Nitrogen has a first ionization energy of 1402 kJ/mol. The first ionization energy of the thallium atom is 589 kJ/mol. In the gas phase, sulfur has a first ionization energy of 1000 kJ/mol as a free atom. The measured first ionization energy of hafnium is 659 kJ/mol. Nickel has a first ionization energy of 737 kJ/mol. The first ionization energy of cobalt is 760 kJ/mol. Rubidium's first ionization energy is 403 kJ/mol. The first ionization energy of the neodymium atom is 533 kJ/mol. The element arsenic has a first ionization energy of 944 kJ/mol. The first ionization energy of silver is 731 kJ/mol.